r2SCAN+rVV10 gives CsBiSb (#12) a G of 7 GPa and a modulus of elasticity in tension of 18 GPa.

DFT (r2SCAN) gives SrGa₂Sb₂ (#166) a G of 30 GPa and a modulus of elasticity in tension of 74 GPa.

DFT (r2SCAN) predicts that Mg₂PtIn (#194) has a G of 34.5 GPa, a modulus of elasticity in tension of 91.8 GPa, a Poisson's ratio of 0.33, a density of 7.60 g/cc, a modulus of hydrostatic compression of 87.4 GPa and a universal anisotropy index (5G_V/GR + KV/KR − 6) of 0.54.

DFT (r2SCAN) predicts that Sr₃AgSn₁₂O₁₆ (#1) has a G of 15 GPa and a modulus of elasticity in tension of 37 GPa.

DFT (r2SCAN) predicts that Y₅Ni₂ (#15) has a G of 17.9 GPa, a modulus of elasticity in tension of 48.4 GPa, a Poisson's ratio of 0.35, a density of 5.20 g/cc, a modulus of hydrostatic compression of 54.8 GPa and a universal anisotropy index (5G_V/GR + KV/KR − 6) of 1.1.

DFT (r2SCAN) gives Pt₇CrN₁₆ (#148) a G of 181 GPa and a modulus of elasticity in tension of 451 GPa.

r2SCAN+rVV10 gives LiMgCd₂ZnInS₆ (#10) a G of 15 GPa and a modulus of elasticity in tension of 40 GPa.

DFT-PBEsol gives VW₃C₄ (#186) a G of 239 GPa and a modulus of elasticity in tension of 593 GPa.

r2SCAN+rVV10 predicts that C₅H₅Cl₂CuNO (#14) has a G of 7.0 GPa, a modulus of elasticity in tension of 18.1 GPa, a Poisson's ratio of 0.28, a density of 2.11 g/cc, a modulus of hydrostatic compression of 12.6 GPa and a universal anisotropy index (5G_V/GR + KV/KR − 6) of 3.5.

As measured, Cr2As (P4/nmm) has a density of 7.04 g/cm³. DFT (r2SCAN) gives Cr₂As (#189) a G of 52.5 GPa, a modulus of elasticity in tension of 132 GPa, a Poisson's ratio of 0.26, a density of 6.50 g/cc, a modulus of hydrostatic compression of 89.7 GPa and a universal anisotropy index (5G_V/GR + KV/KR − 6) of 0.26.

DFT (r2SCAN) predicts that RbAgPS₃ (#2) has a G of 6 GPa and a modulus of elasticity in tension of 15 GPa.

DFT (r2SCAN) predicts that K4MgCl6 (R-3c) has a G of 12 GPa and a modulus of elasticity in tension of 29 GPa.

DFT (r2SCAN) predicts that Mn₃Ir₅ (#65) has a G of 156 GPa and a modulus of elasticity in tension of 388 GPa.

Experiment gives Sr3(PO4)2 (R-3m) a density of 4.53 g/cm³ (trigonal) and a bulk modulus of 89.5 GPa (powder, room-temperature synchrotron XRD in multianvil press to 20 GPa). DFT (r2SCAN) predicts that palmierite-type Sr₃(PO₄)₂ has a G of 49.4 GPa, a modulus of elasticity in tension of 127 GPa, a Poisson's ratio of 0.28, a density of 4.52 g/cc, a modulus of hydrostatic compression of 96.2 GPa and a universal anisotropy index (5G_V/GR + KV/KR − 6) of 0.36.

DFT (r2SCAN) gives LuY₆SbSe₇ (#216) a G of 42 GPa and a modulus of elasticity in tension of 105 GPa.

DFT (r2SCAN) gives LiSc2CuGaH (P4/nmm) a G of 37 GPa and a modulus of elasticity in tension of 94 GPa.